When MgAu2 (space group Cmcm) is calculated with r2SCAN+rVV10, the formation energy is -0.45 eV/atom.
When Sr6AlMo3O14 (space group C2) is calculated with r2SCAN+U, the formation energy is -2.85 eV/atom.
When MgZn3Se3Te (space group Amm2) is calculated with GGA-PBEsol, the formation energy is -0.72 eV/atom.
When Sc3Cu9Ga2 (space group Immm) is calculated with r²SCAN, the formation energy is -0.23 eV/atom.
When SrZnGa2S5 (space group P1) is calculated with r²SCAN, the formation energy is -1.22 eV/atom.
When PdSc7B24O48 (space group P1) is calculated with r²SCAN, the formation energy is -2.75 eV/atom.
We ran r2SCAN+rVV10 on a chemically disordered alloy of Cu2Cd0.1Zn0.9GeTe4 (space group I-42m) and found that its formation energy is -0.20 eV/atom.
We ran r2SCAN+rVV10 on La3Sb2S (space group Immm) and found that its formation energy is -1.80 eV/atom.
When CaPu2F7 (space group R-3m) is calculated with r²SCAN, the formation energy is -4.01 eV/atom.
We ran r²SCAN on HfTi3 (space group P4/mmm) and found that its formation energy is 0.10 eV/atom.
When Li2CaAl (space group Fm-3m) is calculated with r²SCAN, the formation energy is -0.13 eV/atom.
We ran HSE06+D3 on NaRe8Te8Se8Cl31 (space group P1) and found that its formation energy is -0.69 eV/atom.
When 6H-RbZnF3 is calculated with r²SCAN, the formation energy is -2.81 eV/atom.
When Ba2ZnGa4Ge3 (space group P-4m2) is calculated with r²SCAN, the formation energy is -0.41 eV/atom.
Experimentally, Cr3Ga (Pm-3n) has a formation enthalpy of -47.1 kJ/mol (by high-temperature direct synthesis calorimetry). When A15 Cr3Ga is calculated with PET-OMATPES (a learned potential that was trained on r2SCAN), at its own relaxed structure and not DFT's, the formation energy is -0.05 eV/atom.
When K3NaW2O8 (space group C2/c) is calculated with r2SCAN+rVV10, the formation energy is -2.38 eV/atom.